According to r²SCAN, TlI (P63/mmc) has a mean atomic volume of 43.7 Å3/atom. Experiment gives TlI (Pm-3m) a volume of 36.99 Å³/atom (diffraction).
According to PBE, matlockite-type BaFI has a mean atomic volume of 30.2 Å3/atom. As measured, BaFI (P4/nmm) has a volume of 28.74 Å³/atom (diffraction).